Computed values

When AuCu3-type In₃Y is calculated with LDA, the volume is 23.0 Å³/atom. Measurements on it find a volume of 24.33 Å³/atom (diffraction).
When rhombohedral NaEuC₂O₆ (space group R-3, #148) is calculated with r²SCAN, the density is 3.95 g/cm³, the energy above competing phases is 31 meV/atom and the cohesive energy is 5.65 eV/atom.
We ran PBEsol on HSE06 bands + spin-orbit coupling on trigonal ordered ZnS₀.₅Se₀.₅ (space group P3m1, #156) and found that its electron mobility at 300 K (mean over directions) is 490.4 cm²/(V s), its electron mobility at 300 K (in the basal plane) is 484.9 cm²/(V s), its electron mobility at 300 K (along c) is 501.5 cm²/(V s), its electron mobility at 300 K (in the strained plane, on average) is 484.9 cm²/(V s), its electron mobility at 300 K (normal to the strained plane) is 501.5 cm²/(V s) and its hole mobility at 300 K (mean over directions) is 76.98 cm²/(V s).
We ran the Bethe-Salpeter equation (on r2SCAN's bands) on tetragonal BiTlRb₂F₆ (space group I4/m, #87) and found that its binding energy of the lowest singlet exciton by the Bethe-Salpeter equation is 0.953 eV, its height of the first bright exciton above the lowest singlet is 0.000 meV, its total oscillator strength of the first bright exciton is 3.21 per nm³, its best-polarised oscillator strength of the first bright exciton is 9.6 per nm³ and its height of the lowest singlet exciton above the lowest triplet is 594.2 meV.
When Rb2CuRhF6 (space group Fm-3m) is calculated with HSE06, the calculated least direct gap is 1.89 eV.
When NaTl-type GaLi (-3% biaxial strain parallel to (001)) is calculated with MACE-MPA-0 (machine-learned potential), the volume is 15.1 Å³/atom. When unstrained GaLi (Fd-3m) is measured, the volume is 14.54 Å³/atom (diffraction).
We ran LDA on TlSe-type thallium indium diselenide and found that its energy of formation is -0.47 eV/atom.
When orthorhombic AuNa₃Te₂ (space group Ibam, #72) is calculated with r2SCAN+rVV10, the calculated least direct gap is 2.82 eV.
When tetragonal Zn₃Na₂RbAs₃ (space group P4/nmm, #129) is calculated with r²SCAN, the volume is 22.2 Å³/atom.
When orthorhombic Al₂Cu₃La (space group Cmmm, #65) is calculated with r²SCAN, the volume is 16.9 Å³/atom.
When monoclinic CaB₃O₅F (space group P2₁, #4) is calculated with r²SCAN, the electronic permittivity is 2.49, the lowest optical vibration at Γ is 52 cm⁻¹ and the highest vibration at Γ, with the longitudinal shift is 1572 cm⁻¹.
We ran r²SCAN on cubic BiSnPd (space group F-43m, #216) and found that its density is 9.73 g/cm³, its cohesive energy is 3.43 eV/atom and its states at Fermi level is 0.632 per eV per atom.
When trigonal AlBNP (space group P3m1, #156) (+2.4% biaxial strain parallel to (0001)) is calculated with PW91, the volume is 12.3 Å³/atom.
We ran PBEsol on tetragonal CrW₄SiB₂ (space group I4/mcm, #140) and found that its volume is 11.9 Å³/atom.
We ran r²SCAN on monoclinic CaV₂O₆ (calcium metavanadate) (space group C2/m, #12) and found that its volume is 14.2 Å³/atom.
When hexagonal SnRhHf (space group P-62c, #190) is calculated with r²SCAN, the density is 11.88 g/cm³, the cohesive energy is 5.79 eV/atom and the states at Fermi level is 0.38 per eV per atom.
When tetragonal HfTi₂CN₂ (space group I4/mmm, #139) is calculated with PBEsol, the lowest optical phonon at the zone centre (negative if imaginary) is 187.7 cm⁻¹, the resistivity from phonons at 300 K (in the basal plane) is 31.93 μΩ cm, the resistivity from phonons at 300 K (along c) is 17.58 μΩ cm, the electron-phonon coupling constant λ is 0.786 and the electrons' mean free path at 300 K is 3.699 nm.
When rhombohedral MgSiN₂ (magnesium silicon nitride) (space group R-3m, #166) is calculated with r²SCAN, the volume is 8.4 Å³/atom.
We ran HSE06 on tetragonal RaF₂ (radium fluoride) (space group P4/nmm, #129) and found that its calculated band gap is 7.88 eV.
When cubic PdSr₂H₆ (space group Fm-3m, #225) (non-spin-polarized) is calculated with r²SCAN, the energy of formation is -0.47 eV/atom.
We ran r2SCAN on cubic GaN, doped with 10^17 cm⁻³ Mg, grown at 1200 °C with anion share 1 and 10^−2 bar of hydrogen (remark: hydrogen from H2 or its compound with the anion, whichever gives it the lower chemical potential) and found that its Fermi level at 300 K is 0.184 eV.
We ran PBE on CsCl-type RuV (+5.4% shear deformation between [001] and [110]) and found that its density of states within about 0.2 eV of the Fermi level is 1.653 states/eV per atom, its mean Fermi velocity is 2.899 10⁵ m/s, its energy relative to the unstrained cell is 13.21 meV/atom and its shear stress is 5.601 GPa.
When beta-cristobalite silica (space group I-42d, #122) (at a pressure of 2 GPa) is calculated with PBEsol, the shear modulus (Hill average) is 28.31 GPa, the Young's modulus (Hill average) is 64.04 GPa, the elastic constant C11 is 80.69 GPa, the elastic constant C12 is -28.29 GPa and the elastic constant C13 is 22.96 GPa. Measurements on SiO2 (amorphous, fused quartz) at ambient pressure find a shear modulus of 31 GPa (293 K). Measurements on SiO2 (amorphous, vitreous silica) at ambient pressure find a Young's modulus of 72 GPa.
When B1 strontium sulfide is calculated with PBEsol, the static permittivity is 11.5. In experiments on it, the static permittivity is 9.4.